DFT results

Q: What does r2SCAN give for hcp copper?
A: The cell volume per atom is 11.4 Å³ per atom.
Experiment gives Cu (Fm-3m) a volume of 11.81 Å³/atom (diffraction).

Q: What does r²SCAN+rVV10 give for Cs$_2$GeTe$_3$ [C2/m]?
A: The cell volume per atom is 44.2 Å³ per atom.

Q: What does r²SCAN+U give for WTeO$_6$ [R$\bar{3}$]?
A: The cell volume per atom is 12.2 Å³ per atom.

Task: estimate the r²SCAN+U+rVV10 result for PdMn$_3$O$_8$ [R$\bar{3}$m].
Answer: cell volume per atom 10.7 Å³ per atom

Task: estimate the r2SCAN result for AlRb$_3$F$_7$ [P4/mbm].
Answer: cell volume per atom 16.8 Å³ per atom

Q: What does r2SCAN give for GaIr$_3$La$_6$ [P2$_1$/m]?
A: The cell volume per atom is 30.0 Å³ per atom.

Task: estimate the HSEsol result for GaCaSr [P4/nmm].
Answer: cell volume per atom 33.4 Å³ per atom

Q: What does PBEsol+D3(BJ) give for GaKGeSe$_4$ [I$\bar{4}$]?
A: The cell volume per atom is 27.7 Å³ per atom.

Q: What does r2SCAN give for NdPr$_2$Rb$_3$O$_6$ [C2/m]?
A: The cell volume per atom is 19.2 Å³ per atom.

Q: What does PBEsol give for thortveitite (Sc2Si2O7) [C2/m] (at 2.5 GPa)?
A: The cell volume per atom is 11.3 Å³ per atom.
As measured, Sc2Si2O7 (C2/m) at ambient pressure has a volume of 11.47 Å³/atom (diffraction).

Q: What does r²SCAN+U give for CrMnCoO$_4$ [Imma]?
A: The cell volume per atom is 10.3 Å³ per atom.

Task: estimate the r2SCAN result for C14 zirconium dialuminide.
Answer: cell volume per atom 17.6 Å³ per atom

Task: estimate the r2SCAN result for Be$_2$KPH$_2$ [Cmcm].
Answer: cell volume per atom 15.0 Å³ per atom

Q: What does rev-vdW-DF2 give for PdTa2S4TeSe [Cm]?
A: The cell volume per atom is 21.0 Å³ per atom.

Q: What does r²SCAN+rVV10 give for Ni$_2$C$_6$P$_2$O$_9$ [P$\bar{4}$3m]?
A: The cell volume per atom is 17.8 Å³ per atom.
Experimentally, it has a volume of 18.00 Å³/atom (diffraction).

Task: estimate the r2SCAN result for In$_3$LaSr$_2$ [Cmmm].
Answer: cell volume per atom 32.5 Å³ per atom

Q: What does r2SCAN give for Pa2Fe3Co [P63/mmc]?
A: The cell volume per atom is 15.5 Å³ per atom.

Task: estimate the PBEsol result for ZnCdSe2 [R3m] (1 + 1 superlattice).
Answer: cell volume per atom 25.2 Å³ per atom

Task: estimate the TPSS result for Ca6HfSe2S6 [Fm-3m].
Answer: cell volume per atom 25.1 Å³ per atom

Q: What does PET-OMat-S (machine-learned potential) give for Co$_5$TaTi$_4$ [P4/mmm]?
A: The cell volume per atom is 13.4 Å³ per atom.

Q: What does LDA give for Ag2BiSbS2Cl4 [Amm2]?
A: The cell volume per atom is 21.8 Å³ per atom.

Task: estimate the LDA result for ordered Hf$_{0.5}$Ti$_{0.5}$Se$_2$ [P2/m].
Answer: cell volume per atom 21.4 Å³ per atom

Task: estimate the r²SCAN+U result for NpCaF$_6$ [Fm$\bar{3}$m].
Answer: cell volume per atom 21.7 Å³ per atom

Task: estimate the PBEsol result for SnMg$_6$O$_8$ [Fm$\bar{3}$m] ((001) biaxial strain, ε = -0.75%).
Answer: cell volume per atom 10.3 Å³ per atom